Calculations on AuCu3-type ScGa3 with r2SCAN yield an energy above the convex hull of 0.0 meV atom⁻¹, an atomisation energy per atom of 3.65 eV atom⁻¹, a density of states at the Fermi energy of 0.43 per eV per atom, an unenhanced Sommerfeld coefficient γ of 4.08 mJ/(mol K²) and a density ρ of 6.25 g/cc. In experiments on it, the Sommerfeld coefficient is 7.04 mJ/(mol K²) (below 8 K, from the heat capacity, on a single crystal). Calculations on Ti2MoS4 (C2/m) with r2SCAN yield an energy above the convex hull of 81 meV atom⁻¹, an atomisation energy per atom of 5.14 eV atom⁻¹, a density of states at the Fermi energy of 0.33 per eV per atom, an unenhanced Sommerfeld coefficient γ of 5.53 mJ/(mol K²) and a density ρ of 4.42 g/cc. Calculations on B4C (Cm) with r2SCAN yield a V(300 K) of 7.31 Å³/atom, a theoretical density at a temperature of 300 K of 2.51 g/cc, a static bulk modulus of 245 GPa, an inverse compressibility at 0 K of 237 GPa, an inverse compressibility at 300 K of 237 GPa and a constant-pressure heat capacity at 300 K of 52.5 J/(mol K). When B4C (R-3m) is measured, the density is 2.51 g/cm³ (ceramic, sintered) and the bulk modulus is 235 GPa (ambient, ultrasonic). When B4C (trigonal, R-3m) is measured, the heat capacity is 52.51 J/(mol K) (298 K). Calculations on SmB2C2 (No. 127) with r2SCAN yield an energy above the convex hull of 0.0 meV atom⁻¹, a density of states at the Fermi energy of 0.18 per eV per atom, an unenhanced Sommerfeld coefficient γ of 2.15 mJ/(mol K²) and a density ρ of 6.08 g/cc. With r2SCAN, we obtain for UPu6O12 (No. 148) an energy above the convex hull of 0.0 meV atom⁻¹, an atomisation energy per atom of 6.68 eV atom⁻¹, a density of states at the Fermi energy of 0.90 per eV per atom, an unenhanced Sommerfeld coefficient γ of 40.3 mJ/(mol K²), a density ρ of 10.87 g/cc and a formation energy per atom including spin-orbit coupling of -3.564 eV atom⁻¹. Calculations on Ti2RhGa (No. 123) with r2SCAN yield an energy above the convex hull of 67 meV atom⁻¹, an atomisation energy per atom of 5.05 eV atom⁻¹, a density of states at the Fermi energy of 0.81 per eV per atom, an unenhanced Sommerfeld coefficient γ of 7.68 mJ/(mol K²) and a density ρ of 7.37 g/cc. Calculations on Tl2Zr3S6 (No. 12) with r2SCAN, harmonic yield an upper edge divided by lower edge of the lowest-frequency gap in the r2SCAN phonon spectrum (set to 1 without a gap) of 1.33, a vibrational zero-point energy at the r²SCAN level of 32.5 meV atom⁻¹ and a phonon entropy at 298 K calculated with r2SCAN of 403 J/(mol K). Calculations on dititanium nitride (Ti2N) (No. 164) with PBEsol+DMFT yield a linear specific heat coefficient γ of 11.199 mJ/(mol K²). Calculations on Sc5PdPt2 (No. 55) with r2SCAN yield an energy above the convex hull of 79 meV atom⁻¹, an atomisation energy per atom of 5.38 eV atom⁻¹, a density of states at the Fermi energy of 0.66 per eV per atom, an unenhanced Sommerfeld coefficient γ of 12.48 mJ/(mol K²), a density ρ of 7.62 g/cc and a formation energy per atom including spin-orbit coupling of -0.930 eV atom⁻¹. With r2SCAN, we obtain for Sr5Cd4In (No. 123) an energy above the convex hull of 5 meV atom⁻¹, an atomisation energy per atom of 1.95 eV atom⁻¹, a density of states at the Fermi energy of 0.67 per eV per atom, an unenhanced Sommerfeld coefficient γ of 15.9 mJ/(mol K²) and a density ρ of 5.03 g/cc. Calculations on tetragonal BaO2 (I4/mmm) with r2SCAN yield a phonon entropy at 50 K of 8.7 J/(mol K), a phonon entropy at 100 K of 29.4 J/(mol K), a phonon entropy at 200 K of 64.8 J/(mol K), a phonon entropy at 298 K of 89.4 J/(mol K), a phonon entropy at 600 K of 137.1 J/(mol K) and a phonon entropy at 1000 K of 174.0 J/(mol K). Experiment gives it a standard entropy of 93.1 J/(mol K) (298 K). With r2SCAN, we obtain for CdIn2SnO6 (No. 148) a lowest optical-branch frequency at the BZ center (negative for an imaginary mode) of 89.38 1/cm, a mean linear thermal expansivity at 300 K of 4.505 ppm/K, a Grüneisen constant γ at 300 K of 0.764, a Cp(300 K) of 199.8 J/(mol K) and a S_298.15 of 216.4 J/(mol K). Calculations on TiVMoPt (No. 216) with r2SCAN yield an energy above the convex hull of 91 meV atom⁻¹, an atomisation energy per atom of 5.65 eV atom⁻¹, a density of states at the Fermi energy of 1.16 per eV per atom, an unenhanced Sommerfeld coefficient γ of 10.92 mJ/(mol K²), a density ρ of 10.9 g/cc and a formation energy per atom including spin-orbit coupling of -0.493 eV atom⁻¹. Calculations on AgRu (P4/mmm) with PBEsol+DMFT yield a linear specific heat coefficient γ of 9.194 mJ/(mol K²). With PBEsol+DMFT, we obtain for TiMo2Al2 (No. 127) a linear specific heat coefficient γ of 5.615 mJ/(mol K²). Calculations on TiZr2Zn3 (No. 123) with PBEsol+DMFT yield a linear specific heat coefficient γ of 3.096 mJ/(mol K²). With r2SCAN, we obtain for TaCr (No. 194) an energy above the convex hull of 116 meV atom⁻¹, an atomisation energy per atom of 5.61 eV atom⁻¹, a density of states at the Fermi energy of 0.63 per eV per atom, an unenhanced Sommerfeld coefficient γ of 2.98 mJ/(mol K²), a density ρ of 12.82 g/cc and a formation energy per atom including spin-orbit coupling of 0.103 eV atom⁻¹. Calculations on SrAgP (P-6m2) with PBEsol yield a S_298.15 of 113.31 J/(mol K). Calculations on CoPdNi5 (No. 160) with PBEsol+DMFT yield a linear specific heat coefficient γ of 123.34 mJ/(mol K²). Calculations on PdSn2 (No. 216) with r2SCAN, harmonic, at constant volume yield a CV(298 K) from r2SCAN harmonic phonons of 73.2 J/(mol K). Calculations on ordered Ge0.5Si0.5 (No. 51) with r2SCAN yield a phonon entropy at 50 K of 1.9 J/(mol K), a phonon entropy at 100 K of 6.8 J/(mol K), a phonon entropy at 200 K of 16.8 J/(mol K), a phonon entropy at 298 K of 24.7 J/(mol K), a phonon entropy at 600 K of 40.8 J/(mol K) and a phonon entropy at 1000 K of 53.2 J/(mol K). With r2SCAN, we obtain for Zr4CN (No. 109) an energy above the convex hull of 33 meV atom⁻¹, an atomisation energy per atom of 6.90 eV atom⁻¹, a density of states at the Fermi energy of 0.62 per eV per atom, an unenhanced Sommerfeld coefficient γ of 8.76 mJ/(mol K²) and a density ρ of 6.50 g/cc. Calculations on Na5Am3O8 (No. 166) with r2SCAN yield an energy above the convex hull of 16 meV atom⁻¹, an atomisation energy per atom of 4.61 eV atom⁻¹, a density of states at the Fermi energy of 0.54 per eV per atom, an unenhanced Sommerfeld coefficient γ of 20.2 mJ/(mol K²), a density ρ of 7.16 g/cc and a formation energy per atom including spin-orbit coupling of -2.491 eV atom⁻¹. Calculations on a-Si0.849N0.151:H (7 at.% H, density 2.344 g/cm³) with r2SCAN+rVV10 (remark: a learned potential made the glass) yield a vibrational contribution to the entropy at 300 K of 2.10 k_B per atom and a zero-point vibrational energy of 79.4 meV atom⁻¹. With r2SCAN, we obtain for tetragonal yttrium oxide chloride (YOCl) an isochoric molar heat capacity at 50 K of 13.8 J/(mol K), an isochoric molar heat capacity at 100 K of 34.2 J/(mol K), an isochoric molar heat capacity at 200 K of 55.2 J/(mol K), an isochoric molar heat capacity at 298 K of 63.9 J/(mol K), an isochoric molar heat capacity at 600 K of 71.7 J/(mol K) and an isochoric molar heat capacity at 1000 K of 73.8 J/(mol K). With PBEsol+DMFT, we obtain for YCo2Ge2 (No. 139) (+1.5% biaxial strain parallel to (001)) a linear specific heat coefficient γ of 12.650 mJ/(mol K²). Calculations on HfTi2Ni2Pd2As4 (No. 6) with r2SCAN yield an energy above the convex hull of 16 meV atom⁻¹, an atomisation energy per atom of 4.84 eV atom⁻¹, a density of states at the Fermi energy of 0.15 per eV per atom, an unenhanced Sommerfeld coefficient γ of 4.0 mJ/(mol K²), a density ρ of 8.52 g/cc and a formation energy per atom including spin-orbit coupling of -0.775 eV atom⁻¹. Calculations on FeNbO4 (C2/m) with r2SCAN+U yield an isochoric molar heat capacity at 50 K of 12.6 J/(mol K), an isochoric molar heat capacity at 100 K of 43.8 J/(mol K), an isochoric molar heat capacity at 200 K of 89.4 J/(mol K), an isochoric molar heat capacity at 298 K of 112.8 J/(mol K), an isochoric molar heat capacity at 600 K of 138.0 J/(mol K) and an isochoric molar heat capacity at 1000 K of 145.2 J/(mol K). Calculations on Cu2Li2MoO4 (C2/m) with PBEsol+DMFT yield a linear specific heat coefficient γ of 7.776 mJ/(mol K²). With PBEsol+DMFT, we obtain for cobalt monogermanide (CoGe) (No. 62) a linear specific heat coefficient γ of 5.368 mJ/(mol K²). Calculations on Ru8Co (No. 139) with PBEsol+DMFT yield a linear specific heat coefficient γ of 81.522 mJ/(mol K²). Calculations on CeNi2Si2 (No. 139) with r2SCAN yield an energy above the convex hull of 15 meV atom⁻¹, an atomisation energy per atom of 5.33 eV atom⁻¹, a density of states at the Fermi energy of 0.74 per eV per atom, an unenhanced Sommerfeld coefficient γ of 8.80 mJ/(mol K²) and a density ρ of 6.78 g/cc. Experiment gives CeNi2Si2 (I4/mmm) a Sommerfeld coefficient of 33 mJ/(mol K²).